DFT results

We ran DFT-PBEsol on KHCl2 (R-3m) and found that its enthalpy of formation is -1.30 eV per atom.

When the potassium promethium actinium oxide K4Pm3AcO8 (R-3m) is calculated with DFT (r2SCAN) (remark: 4f levels left out), the formation energy relative to the convex hull is 13 meV atom⁻¹, the crystal density is 5.44 g cm⁻³ and the energy of formation including the spin-orbit interaction is -2.829 eV per atom.

When electrons in RuGa3 (P42/mnm) is calculated with r²SCAN with spin–orbit coupling (remark: The undoped crystal's own electrons and holes change the coefficient by 10 μV/K or more up to 10¹⁸ per cm³ at 600 K and up to 10²⁰ at 900 K, and the second set's often at heavier doping and lower temperature too. Those values, of which some even have their sign reversed, hang on the gap, and on giving electrons and holes the same relaxation time. HSE06 gives these bands a gap of 0.80 eV), the maximum PF/τ at room temperature with a Seebeck coefficient of at least 100 μV/K in magnitude is 14 ×10¹⁰ W/(m K² s).

We ran DFT (r2SCAN) on Rb2Zr(IO3)6 (R-3) (at 300 kelvin) and found that its cubic anharmonic force as a percentage of the harmonic force at classical thermal displacements is 16, its four-phonon share of heat-carrying phonon scattering in per cent is 12 and its wave-like tunneling share of κL in percent is 32.

When Mg4TiN4 (P-1) is calculated with DFT (r2SCAN), the atomic volume is 11.9 Å³/atom.

When a (110)-oriented surface of chromium boride CrB4 (Immm) (2 B termination above Cr) is calculated with DFT (r2SCAN), the specific surface energy is 2.44 J/m².

We ran r²SCAN+rVV10 on Ba2IrBiN (P4/mmm) and found that its mean Bader atomic volume of barium is 26.8 Å^3, its mean Bader atomic volume of iridium is 28.6 Å^3, its mean Bader atomic volume of bismuth is 43.4 Å^3 and its mean Bader atomic volume of nitrogen is 13.5 Å^3.

We ran DFT (r2SCAN) on HfS2 (R-3m) and found that its Fröhlich α for holes is 1.8 and its Fröhlich coupling constant αe is 1.4.

We ran DFT (r2SCAN) on BiNiIO6 (P-31c) (at 600 kelvin) and found that its cubic anharmonic force as a percentage of the harmonic force at classical thermal displacements is 20, its four-phonon share of heat-carrying phonon scattering in per cent is 13 and its wave-like tunneling share of κL in percent is 19.

When the ruthenium niobium oxide RuNb2O7 (P21) is calculated with r²SCAN+rVV10, the net magnetic moment μ is 0.00 μ_B/atom.

Experiment gives CoGa (Pm-3m) a formation enthalpy of -71 kJ/mol (B2). When B2 CoGa (Pm-3m) is calculated with DFT (r2SCAN), the enthalpy of formation is -0.19 eV per atom.

We ran r²SCAN+rVV10 on W(PO4)2 (P-3m1) and found that its calculated Eg^dir is 2.15 eV and its calculated Eg^SOC is 2.06 eV.

When NaAt (Fm-3m) is calculated with r²SCAN+rVV10, the elastic modulus c11 is 37.0 GPa, the elastic modulus c12 is 7.2 GPa and the elastic modulus c44 is 7.1 GPa.

When a (110)-oriented surface of Nb-Ni-Sn compound NbNiSn (F-43m) (8.4 Å slab) is calculated with DFT (r2SCAN), the avg. NN distance rNN is 2.513 Å, the film thickness measured between the outermost atomic centers is 6.866 Å and the minimum distance between any two atoms is 2.416 Å.

We ran DFT (r2SCAN) on the point defect V(O)^× in strontium scandium rhodium oxide Sr3ScRhO6 (R-3c) (under oxygen-rich conditions) and found that its E_form is 4.67 eV.

As measured, TiB2 (P6/mmm) has a shear modulus of 259 GPa (hexagonal, average shear modulus), a Young's modulus of 530 GPa (ceramic, 298 K, approximate, sonic velocity), a Poisson's ratio of 0.11 (AlB2 type), a C11 of 690 GPa (hexagonal, single crystal, 298 K), a C12 of 48.98 GPa (single crystal, 300 K) and a C13 of 99 GPa (hexagonal). We ran hybrid DFT (HSE06) on AlB2-type TiB2 (P6/mmm) and found that its isotropic shear modulus is 280 GPa, its isotropic Young's modulus is 626 GPa, its isotropic transverse contraction ratio is 0.119, its c11 is 707 GPa, its c12 is 71.4 GPa and its c13 is 109 GPa.

We ran DFT (r2SCAN) on AgCu2GeSe4 (I-42m) and found that its atomic volume is 22.5 Å³/atom.

When a (10-14)-oriented O3-NaScO2 surface (R-3m) is calculated with DFT (r2SCAN), the surface ionization energy is 5.00 eV.

When the Y-Rh-Al compound YRh2Al5 (Immm) is calculated with DFT (r2SCAN), the D(EF) is 0.45 per eV per atom.

We ran OFR2 on Mg2ZrPt4Ge (P4/mmm) and found that its atomic volume is 16.0 Å³/atom.

We ran DFT (r2SCAN) on La2InSi2 (P4/mbm) and found that its principal component of the electric field gradient at the lanthanum site is 9.80 ×10²¹ V/m², its EFG asymmetry parameter η at the La site is 0.35, its size of the La NMR quadrupolar coupling CQ is 48.8 MHz, its highest La NQR frequency is 10.3 MHz, its principal component of the electric field gradient at the indium site is -9.74 ×10²¹ V/m² and its EFG asymmetry parameter η at the In site is 0.00.

When the rubidium sodium tantalum oxide RbNa2TaO4 (I-42m) is calculated with DFT (r2SCAN), the me* (∥ ab) is 0.56 m₀ and the electron effective mass along the c axis is 0.60 m₀.

We ran MACE-MPA-0 (machine-learned potential) on the Sr-Cd-Pt-Pb compound SrCd2PtPb (I4mm) and found that its c44 is 20.96 GPa and its νH is 0.342.

We ran SCAN+rVV10 on Mo3Si5C8 (R3m) and found that its DOS within ~0.4 eV of EF is 0.333 states/eV per atom.

We ran DFT (r2SCAN) on the Sr-Pt-Ga compound SrPtGa2 (Cmcm) and found that its atomic volume is 21.7 Å³/atom.

We ran r²SCAN+rVV10 on CsRb2TeF (P4/mmm) and found that its formation energy relative to the convex hull is 14 meV atom⁻¹, its atomization energy per atom is 3.10 eV per atom, its crystal density is 4.29 g cm⁻³ and its energy of formation including the spin-orbit interaction is -1.935 eV per atom.

When V4GaSiC2 (P-6m2) is calculated with DFT (r2SCAN), the elastic modulus c11 is 341 GPa, the elastic modulus c12 is 98.9 GPa, the elastic modulus c13 is 152 GPa, the elastic modulus c33 is 341 GPa and the elastic modulus c44 is 174 GPa.

We ran DFT (r2SCAN) on SrRuRh2Ga4 (R-3m) and found that its D(EF) is 0.26 per eV per atom.

When the calcium gold nitride Ca3AuN (Pnma) is calculated with DFT (r2SCAN), the enthalpy of formation is -0.85 eV per atom.

When the rubidium aluminum sulfide RbAlS3 (Cc) is calculated with r²SCAN+rVV10, the compression modulus is 20 GPa.

We ran DFT-PBEsol on the point defect Zn(Ga) (site 2 of 3) in Ca-Pd-Au-Ga compound Ca2Pd3AuGa4 (C222) (sublattice concentration 1/12) and found that its DOS within ~0.4 eV of EF is 0.489 states/eV per atom.

We ran r²SCAN+U on the magnesium nickel oxide Mg3NiO4 (Pm-3m) and found that its calculated band gap is 3.90 eV.